{"compound": "monoclinic Zr3S3Se2Te", "space_group": "Cm", "system": "(001) biaxial strain, ε∥ = +1.5%, ε⊥ = 0", "method": "vdW-DF-cx", "calculated Eg [eV]": 0.1}
{"compound": "LaYHfO5", "space_group": "P212121", "system": "no spin", "method": "r2SCAN+rVV10", "calculated Eg [eV]": 4.7}
{"compound": "cadmium thiogallate (CdGa2S4)", "system": "geometry: r2SCAN", "method": "CAM-B3LYP", "calculated Eg [eV]": 6.0, "expt.": "band gap = 3.44 eV (defect chalcopyrite, 298 K)"}
{"compound": "B2PSb", "space_group": "P-4m2", "system": "on the lattice of B2PAs", "method": "HSE06", "calculated Eg [eV]": 1.0}
{"compound": "MgGaAlGe", "space_group": "Pm", "method": "HSE06", "calculated Eg [eV]": 0.0}
{"compound": "trigonal HfZrSnTe6", "space_group": "P3m1", "system": "(11-20) plane strained biaxially by -0.8%", "method": "HSE06", "calculated Eg [eV]": 0.0}
{"compound": "alpha-Al2O3", "space_group": "R-3c", "system": "on the r2SCAN structure", "method": "G0W0@PBE", "calculated Eg [eV]": 9.2, "expt.": "band gap = 8.8 eV"}
{"compound": "hexagonal Hf3CdC2", "space_group": "P6_3/mmc", "method": "SCAN+rVV10", "calculated Eg [eV]": 0.0}
{"compound": "orthorhombic Pd3Cu2Ge", "space_group": "Cmmm", "system": "-3% strain applied along the [010] axis", "method": "r2SCAN", "calculated Eg [eV]": 0.0}
{"compound": "orthorhombic ordered CrTeCl0.5I0.5", "space_group": "Pmm2", "system": "at the lattice parameters of Cr2Se2ClI", "method": "HSE06", "calculated Eg [eV]": 0.0}
{"compound": "chalcopyrite AgAlSe2", "space_group": "I-42d", "method": "GW (G0W0@HSE06)", "calculated Eg [eV]": 2.7, "expt.": "band gap = 2.55 eV (chalcopyrite)"}
{"compound": "orthorhombic MgHgPtO4", "space_group": "Imma", "method": "HSE06", "calculated Eg [eV]": 2.5}
{"compound": "orthorhombic TaCu6Al5", "space_group": "Cmmm", "system": "(001) biaxial strain, ε∥ = +2.4%, ε⊥ = 0", "method": "r2SCAN+SOC", "calculated Eg [eV]": 0.0}
{"compound": "rhombohedral Rb4CdAs2", "space_group": "R-3m", "method": "GW (G0W0@HSE06)", "calculated Eg [eV]": 1.6}
{"compound": "orthorhombic GaAl2Sb3", "space_group": "Cmc2_1", "method": "B3LYP", "calculated Eg [eV]": 1.6}
{"compound": "monoclinic Sc2TiO5", "space_group": "P2_1/c", "method": "HSE06", "calculated Eg [eV]": 5.3}
{"compound": "Na2B8O13", "space_group": "P21/c", "method": "HSE06", "calculated Eg [eV]": 7.2}
{"compound": "rhombohedral zinc tin nitride", "space_group": "R3m", "method": "HSE06", "calculated Eg [eV]": 0.0}
{"compound": "SrCoO6Cl", "space_group": "P312", "method": "HSE06", "calculated Eg [eV]": 3.9}
{"compound": "NaLaNb4O12", "space_group": "I4/mmm", "method": "r2SCAN+rVV10", "calculated Eg [eV]": 1.9}
{"compound": "C12H14Cl2N2Sn", "space_group": "P21/c", "method": "r2SCAN+rVV10", "calculated Eg [eV]": 2.8}
{"compound": "Nd2O3", "space_group": "P-3m1", "method": "HSE06", "remark": "4f levels left out", "calculated Eg [eV]": 5.3, "expt.": "band gap = 4.4 eV"}
{"compound": "EuSnS2", "space_group": "P21/c", "method": "HSE06", "calculated Eg [eV]": 1.4}
{"compound": "monoclinic CaCoS2O8", "space_group": "C2/m", "system": "+0.5% strain applied along the [100] axis", "method": "HSE06", "calculated Eg [eV]": 5.0}
{"compound": "CsAgBr2", "space_group": "Cmcm", "method": "HSE06", "calculated Eg [eV]": 3.3}
{"compound": "orthorhombic Pt2CoPdNi4Si4", "space_group": "Amm2", "system": "(001) plane strained biaxially by +0.5%", "method": "HSE06", "calculated Eg [eV]": 0.0}
{"compound": "orthorhombic KGaSb4", "space_group": "Pnma", "method": "r2SCAN+rVV10", "calculated Eg [eV]": 0.6}
{"compound": "pyrite-type ZnSe2", "space_group": "Pa-3", "method": "DD-RSH-CAM with spin-orbit coupling", "calculated Eg [eV]": 1.8}
{"compound": "rhombohedral PbZn3S3Te", "space_group": "R3m", "method": "PBEsol", "remark": "doubtful: the gap is so narrow that the bands may be crossed or inverted", "calculated Eg [eV]": 0.1}
{"compound": "monoclinic BaPb2MnCl8", "space_group": "P2/m", "method": "r2SCAN+U+rVV10", "calculated Eg [eV]": 3.6}
{"compound": "monoclinic Ca2SiS8O28", "space_group": "P2_1/c", "method": "r2SCAN", "calculated Eg [eV]": 6.0}
{"compound": "Fe3CoSi4", "space_group": "R3", "method": "HSE06", "calculated Eg [eV]": 0.0}